[r2SCAN+rVV10] Zr2N2S in P-3m1: shear modulus = 87 GPa, modulus of elasticity = 223 GPa
[r2SCAN] Al2CrO6 in R3m: shear modulus = 60.5 GPa, modulus of elasticity = 155 GPa
[r2SCAN+rVV10] CdSeO3 in Pnma: shear modulus = 33 GPa, modulus of elasticity = 89 GPa
[r2SCAN+rVV10] RbIrPb3 in P6_3/mmc: shear modulus = 21 GPa, modulus of elasticity = 52 GPa
[r2SCAN] B4AsP3 in I-42m: shear modulus = 164 GPa, modulus of elasticity = 368 GPa
[r2SCAN] ScPt2Al in Fm-3m: shear modulus = 14 GPa, modulus of elasticity = 41 GPa
[r2SCAN] Pd3AuCd4 in P4/mmm: shear modulus = 22 GPa, modulus of elasticity = 61 GPa
[r2SCAN] Sc3Zr3C2S4 in R3m: shear modulus = 97 GPa, modulus of elasticity = 235 GPa
[PBE] YRe2B6 in Immm: shear modulus = 146 GPa, modulus of elasticity = 369 GPa
[r2SCAN] GdPt2 in Fd-3m: shear modulus = 77.9 GPa, modulus of elasticity = 203 GPa
[r2SCAN] Zr3Be5Zn in P-62m: shear modulus = 93 GPa, modulus of elasticity = 223 GPa
[r2SCAN] α′-FeCo: shear modulus = 119 GPa, modulus of elasticity = 297 GPa
[PBE] AlO2H in Pnnm: shear modulus = 153 GPa, modulus of elasticity = 368 GPa [observed: AlO2H (Pmn21): shear modulus = 145.2 GPa (single crystal, Brillouin scattering)]
[r2SCAN+rVV10] Cs3CdBr5 in I4/mcm: shear modulus = 8 GPa, modulus of elasticity = 19 GPa
[r2SCAN] Mg2NbB6 in P6/mmm, non-spin-polarized: shear modulus = 156 GPa, modulus of elasticity = 366 GPa
[r2SCAN] Hf2NiN in Cmcm: shear modulus = 81 GPa, modulus of elasticity = 213 GPa
[r2SCAN+rVV10] HfTi2N3Cl3 in P2/c: shear modulus = 36 GPa, modulus of elasticity = 87 GPa
[r2SCAN+rVV10] Li4Ca3SnBi2 in I4mm: shear modulus = 25.2 GPa, modulus of elasticity = 60.6 GPa
[r2SCAN] KLi3Te2 in P4/nmm: shear modulus = 16 GPa, modulus of elasticity = 39 GPa
[r2SCAN] UFe2P2 in I4/mmm: shear modulus = 86.7 GPa, modulus of elasticity = 215 GPa
[r2SCAN] CrTiSbO6 in P4_2nm: shear modulus = 114 GPa, modulus of elasticity = 292 GPa
[PBE] LuMoCS in Pmmn: shear modulus = 89 GPa, modulus of elasticity = 222 GPa
[PBE] ZrCo3B2 in P6/mmm: shear modulus = 135.4 GPa, modulus of elasticity = 343 GPa
[PBE] ZrBH in R-3m: shear modulus = 129 GPa, modulus of elasticity = 313 GPa